{"formula": "ThMn2 (MgZn2 type, P63/mmc, Z = 4)", "source": "measured", "conventional cell volume": "232.2 Å³, or 19.35 Å³ per atom"}
{"formula": "Nd2Zn6Ge3 (P-62m, Z = 1, diffraction)", "source": "measured", "conventional cell volume": "206.2 Å³, or 18.75 Å³ per atom"}
{"formula": "YFe2 (MgCu2 type (C15), Fd-3m, Z = 8)", "source": "measured", "conventional cell volume": "399.2 Å³, or 16.63 Å³ per atom"}
{"formula": "C6H6NO3 (P-1, 32 atoms per cell, 298 K, diffraction)", "source": "measured", "conventional cell volume": "311.6 Å³, or 9.74 Å³ per atom"}
{"formula": "LiMnTe2 (P3m1, Z = 1, single crystal, single-crystal X-ray diffraction)", "source": "measured", "conventional cell volume": "127 Å³, or 31.75 Å³ per atom"}
{"formula": "YAs (Fm-3m, 8 atoms per cell, diffraction)", "source": "measured", "conventional cell volume": "193.7 Å³, or 24.21 Å³ per atom"}
{"formula": "Zr6Ni16Si7 (Th6Mn23 type (G phase), Fm-3m, 116 atoms per cell)", "source": "measured", "conventional cell volume": "1507 Å³, or 12.99 Å³ per atom"}
{"formula": "CeNi5Sn (CeNi5Sn type, P63/mmc, 28 atoms per cell)", "source": "measured", "conventional cell volume": "411.1 Å³, or 14.68 Å³ per atom"}
{"formula": "Rb2NaAlF6 (Fm-3m, Z = 4, single crystal, single-crystal X-ray diffraction)", "source": "measured", "conventional cell volume": "573.6 Å³, or 14.34 Å³ per atom"}
{"formula": "ZnF2 (P42/mnm, Z = 2)", "source": "measured", "conventional cell volume": "69.61 Å³, or 11.60 Å³ per atom"}
{"formula": "LaTl (CsCl type, Pm-3m, 2 atoms per cell, 298 K)", "source": "measured", "conventional cell volume": "60.33 Å³, or 30.16 Å³ per atom"}
{"formula": "SiO2 (P3221, Z = 3, diffraction)", "source": "measured", "conventional cell volume": "113 Å³, or 12.55 Å³ per atom"}